Computed values

Compound	Symmetry	Functional	Bulk modulus B [GPa]	measured
kurnakovite (MgB3O3(OH)5·5H2O)	-	r2SCAN+rVV10	45	-
ordered GeSe0.5S0.5	#160	r2SCAN+rVV10	23	-
Ba29MoO32	#65	r2SCAN	70	-
calcia	#194	r2SCAN	115	CaO (Fm-3m): bulk modulus 111 GPa (300 K)
YSc2Cu4Ge4	#71	r2SCAN	115	-
Y2SbO2	#139	LDA	87	-
Ca2Ni4IrSb3	#115	r2SCAN	102	-
neltnerite (CaMn6SiO12)	-	r2SCAN+U	181	-
PbAl2Si2O8	C2/c	r2SCAN	75	bulk modulus 76.4 GPa (monoclinic feldspar, single crystal, 300 K, single-crystal XRD in diamond-anvil cell)
EuZnSi	#194	r2SCAN	60	-
SrGaAl	#129	r2SCAN	42	-
Y3Cu2Ga9	#71	r2SCAN	88	-